Computed values

La3CuGeSe7 [No. 173] / HSE06+D3 / atomic volume: 24.3 A^3/atom [measured: volume = 25.46 Å³/atom (diffraction)]